At the r²SCAN level, La$_3$Mg$_3$Pd$_2$Au (space group P-62m, no. 189) shows a permittivity at 633 nm (ε1) of -10 and a permittivity at 633 nm (ε2) of 15.
At the GGA-PBEsol level, the (0 0 1) facet of CaNiGa$_2$ (space group Cmcm, no. 63) (10.3 Å film) shows a surface energy of 1.32 J/m2.
According to r2SCAN+U, ZnVAs$_2$O$_7$ (space group P2$_1$/c, no. 14) has an effective density of valence states at 300 K of 6.2e+20 per cm³, a distance to the next valence band of its spin of 0.00 eV and a distance to the valence top of the other spin of 0.63 eV.
At the r2SCAN+D3(BJ) level, a 2D sheet of AgBrCl (space group P2$_1$/m, no. 11) (2 layers) shows a work function of 6.73 eV.
At the r²SCAN level, Ca2Au3GaGe4 (space group P-4m2) shows a unscreened plasma energy of free electrons of 4.45 eV, a least unscreened plasma energy over polarisations of 2.60 eV, a lowest plasmon of 13.92 eV, a sunlight absorbed by an opaque piece of 41 %, a daylight through a 10 nm film of 23 % and a width of hyperbolic range of 0.00 eV.
According to r²SCAN, CuBSeS (space group I2$_1$2$_1$2$_1$, no. 24) (at 600 K) has a cubic forces at classical thermal displacements percent of harmonic of 22, a four phonon percent of heat carrying phonons scattering of 13 and a tunnelling percent of conductivity of 7.
According to HSE06 + SOC, hole-type charge carriers in Ba$_2$H$_3$Br (space group P-3m1, no. 164) has a highest power factor over relaxation time (300 K) of 7.2 ×10¹⁰ W/(m K² s), a highest power factor over relaxation time (600 K) of 14 ×10¹⁰ W/(m K² s) and a highest power factor over relaxation time (900 K) of 20 ×10¹⁰ W/(m K² s).
At the GGA-PBEsol level, a (110)-oriented film of WIr$_2$Ga (about 10 Å thick) shows a lattice constant a of 3.982 Å, a lattice constant b of 7.185 Å, a mean distance to the nearest neighbour of 2.589 Å and a height between the outermost atoms of 8.784 Å.
At the r²SCAN level, KH2PO4 (space group I-42d) shows an energy above hull of 10 meV/atom, a cohesive energy of 4.49 eV/atom and a density of 2.38 g/cm³. When it is measured, the density is 2.338 g/cm³ (298 K).
At the r²SCAN level, ThTl3F7 (space group No. 63) shows a volume of 17.8 Å³/atom. Experimentally, ThTl3F7 (P21/m) has a volume of 17.95 Å³/atom (293 K, diffraction).
According to r2SCAN+rVV10, CsEuBi (space group P4/nmm) has an electrons per atom (filled shells, Cs 5p) of 5.9, a band centre from the valence band top (filled shells, Cs 5p) of -10.34 eV, an electrons per atom (filled shells, Eu 5d) of 1.3, an electrons per atom (filled shells, Eu 4f) of 7.0, a band centre from the valence band top (filled shells, Eu 4f) of -0.09 eV and an electrons per atom (filled shells, Bi 6s) of 1.6.
At the r2SCAN+rVV10 with HSE06 band edges level, P on the Al site in ordered In$_{0.875}$Al$_{0.125}$P (space group F-43m, no. 216) (in the growth that favours it most) shows a formation energy with Fermi level at valence band top (charge +2) of 0.21 eV, a formation energy with Fermi level at valence band top (charge +1) of 0.94 eV, a formation energy with Fermi level at valence band top (charge 0) of 1.89 eV, a formation energy with Fermi level at valence band top (charge -1) of 3.51 eV and a formation energy with Fermi level at valence band top (charge -2) of 5.58 eV.
According to HSE12, AlN (space group Fm-3m) (-1% uniaxial strain along [110]) has a calculated smallest direct gap of 8.047 eV, a hole mass (harmonic mean over directions) of 0.562 m_e, an energy relative to the unstrained cell of 1.616 meV/atom and a uniaxial stress, positive in tension of -6.331 GPa. In the lab, AlN (F-43m) shows a smallest direct gap of 5.93 eV (film, spectroscopic ellipsometry).
At the r2SCAN+rVV10 level, amorphous Al$_{0.75}$Si$_{0.25}$O$_{1.63}$ (remark: a learned potential made the glass) shows an electronic dielectric constant of 2.69 and a static dielectric constant of 7.69.
At the r²SCAN level, ordered AgGaTe$_{0.5}$S$_{1.5}$ (space group C2, no. 5) shows a density of 5.10 g/cm³, an energy above competing phases of 25 meV/atom and a cohesive energy of 3.35 eV/atom.
According to CAM-B3LYP, C$_{10}$H$_{14}$MgN$_4$O$_8$ (space group P-1, no. 2) (+0.75% biaxial strain in the (001) plane) has a calculated smallest direct gap of 8.087 eV.
According to r²SCAN, TiTaCo (space group Fmmm) has a plasma frequency of 2.79 eV, a rms Fermi velocity of 2.32 ×10⁵ m/s, a resistivity times mean free path of 15.9 ×10⁻¹⁶ Ω m², a lowest plasma frequency of 2.66 eV, a highest plasma frequency of 2.88 eV and a resistivity times mean free path along best axis of 15.0 ×10⁻¹⁶ Ω m².
According to r2SCAN+U, La4FeGa3O12 (space group P-1) has an elastic constant (C44) of 83.0 GPa, an elastic constant (C55) of 83.1 GPa, an elastic constant (C66) of 84.6 GPa, an elastic constant (C14) of -3.2 GPa, an elastic constant (C15) of -10.3 GPa and an elastic constant (C16) of 26.9 GPa.
According to DD-RSH-CAM with spin-orbit coupling, AgIn$_5$Se$_8$ (space group P-42m, no. 111) has a calculated excess of the least direct gap over the band gap by DD-RSH-CAM of 0.04 eV.
According to r2SCAN+rVV10, La$_7$PS$_5$ (space group Cmcm, no. 63) has a field gradient Vzz (P) of 2.72 ×10²¹ V/m² and a field gradient's asymmetry (P) of 0.60.
According to r2SCAN+U, Na$_2$Ni$_3$O$_5$ (space group C2/m, no. 12) has a bulk modulus of 140 GPa.
According to r2SCAN+rVV10 with HSE06 band edges, InP (111)B on MnTe (0001) has a valence offset (film less substrate) of -0.55 eV and a conduction offset (film less substrate) of -0.23 eV.
At the BEEF-vdW level, neutral Rb on the Cs site in Cs$_2$RbGaF$_6$ (space group Fm-3m, no. 225) (40-atom cell, from the pure elements) (remark: doubtful: it includes the strain energy of another functional's geometry) shows a defect formation energy of 0.03 eV.
According to LDA, Li substituting for Fe (site 1 of 2) in FeSi2 (space group Cmce) (1 in 8) (remark: doubtful: it includes the strain energy of another functional's geometry) has a substitution energy of 3.55 eV.